Computed values

1. Nb2In (I4/mmm), chromium atom occupying a niobium lattice site (Cr(Nb)), 1 in 18: MACE-MPA-0 (machine-learned potential) substitution energy E_sub 0.6 eV
2. SiBiP (Cc): r2SCAN+rVV10 average Bader volume per Si atom 12.6 Å³, average Bader volume per Bi atom 33.6 Å³, average Bader volume per P atom 28.4 Å³
3. indium bismuthide (InBi) (P4/nmm): r2SCAN+rVV10 combined compliance S11 + S12 (0 K) 22.2 1/TPa, 0 K compliance matrix element S13 -19.2 1/TPa, 0 K compliance matrix element S33 63.0 1/TPa
4. InGeS3 (C2/m): rVV10 (remark: doubtful) reciprocal of the direction-averaged inverse hole effective mass 0.598 m₀
5. Mg2Pd3In (P-3m1): r²SCAN mean atoms-in-molecules (AIM) charge on Mg 1.60 e, mean atoms-in-molecules (AIM) charge on Pd -1.21 e, mean atoms-in-molecules (AIM) charge on In 0.43 e
6. scheelite-type yttrium chromate(V): r2SCAN+U (remark: the magnetic order is undecided) net spin moment 0.0 μB per atom
7. SrCaRh4Sn4 (Cmmm), +3% uniaxial strain along [001], other dimensions held: r²SCAN ⟨d_NN⟩ 2.780 Å, shortest Sn–X distance (X in the first shell) 2.607 Å, maximum first-shell Sn–neighbour separation r_max 2.988 Å
8. La2Fe5B4 (Fmmm): r²SCAN mean atoms-in-molecules (AIM) charge on La 1.41 e, mean atoms-in-molecules (AIM) charge on Fe 0.11 e, mean atoms-in-molecules (AIM) charge on B -0.84 e
9. Ba2La2O5 (Pnma): HSE06 calculated minimum direct energy gap 3.94 eV, ρ 5.64 g cm⁻³, energy relative to competing phases 56 meV atom⁻¹
10. YNiPdSn (F-43m): r²SCAN plasma energy 4.15 eV, rms Fermi velocity ⟨v_F²⟩^(1/2) 4.62 ×10⁵ m/s, resistivity–mean free path product (ρλ) 13.9 ×10⁻¹⁶ Ω m²
11. Pt9AlSn2 (P4/mmm), neutral aluminum on the tin site (Al(Sn)), 24-atom cell, from the pure elements: PBEsol formation enthalpy -1.1 eV
12. SrAg5 (F-43m): PBEsol+D3(BJ) volume per atom 19 A^3/atom; vs experiment: SrAg5 (P6/mmm): volume 21.29 Å³/atom (diffraction)